DFT results

HSEsol run on SnMgAg4Te4 (space group P4mm) finished: computed E_gap = 0.00 eV
r²SCAN+rVV10 run on Pt4KRb (space group F-43m) finished: mass density = 12.77 g/cm3, E_hull (compound itself excluded from the hull) = 76 meV atom⁻¹, atomization energy per atom = 4.54 eV/atom, DOS at E_F = 0.36 per eV per atom
PET-OMAD-S (machine-learned potential) run on AlBAs2 (space group P-4m2), -1% biaxial strain in the (001) plane finished: energy difference ΔE with respect to the unstrained lattice = 1.743 meV atom⁻¹, average in-plane normal stress (+ tensile, − compressive) = -1.555 GPa
r²SCAN+D4 run on Nb2AsTe2 (space group P-3m1) finished: volume per atom = 23.5 Å^3/atom
PBEsol run on CaGaSiH (space group P3m1), +1.5% biaxial strain in the (0001) plane finished: C44 = 39.48 GPa, energy difference ΔE with respect to the unstrained lattice = 3.962 meV atom⁻¹, polycrystalline Poisson's ratio ν (Hill average) = 0.185, polycrystalline longitudinal sound velocity = 5.660 km/s, transverse sound velocity v_t of the polycrystalline aggregate = 3.519 km/s, Debye temperature from elastic constants = 451.4 K
HSE06 run on Ti2PbBaO6 (space group P4mm) finished: computed E_gap = 2.86 eV
r²SCAN run on VBaKP2 (space group C2/m) finished: mass density = 3.48 g/cm3, E_hull (compound itself excluded from the hull) = 21 meV atom⁻¹, atomization energy per atom = 3.75 eV/atom
RPBE run on Sn3La2SrO9 (space group P-3m1), P = 10 GPa finished: electronic DOS in a window of about ±0.4 eV centered on the Fermi energy = 0.450 states/eV per atom
RPBE run on PtHfSi (space group F-43m), biaxial ε_∥ = -0.75%, (111) plane finished: energy difference ΔE with respect to the unstrained lattice = 1.937 meV atom⁻¹, average in-plane normal stress (+ tensile, − compressive) = -2.131 GPa
PBEsol run on NaTl-type GaLi finished: volume per atom = 14.5 Å^3/atom [expt.: volume = 14.54 Å³/atom (diffraction)]
RPBE+D3 run on SnCsP (space group P4/nmm) finished: hole conductivity effective mass (directional harmonic mean) = 1.482 m_e
r²SCAN run on LiP (space group P3221) finished: high-frequency dielectric constant ε_∞ = 12.49
r²SCAN+U run on Li2CrF6 (space group P42/mnm) (remark: the magnetic order is undecided) finished: maximum local magnetic moment = 1.64 μB, magnetization = 0.25 T, energy by which FM order is favored over the best competing order = 0.0 meV per magnetic atom
PET-OMAD-S (machine-learned potential) run on ScGaN2 (space group R-3m) finished: bulk modulus B_0 = 219 GPa
HSE06 run on BeGeN2 (space group I-42d) finished: volume per atom = 9.1 Å^3/atom
PBEsol run on Zr5Pb3Po (space group P63/mcm) finished: net magnetization = 0.00 μ_B/atom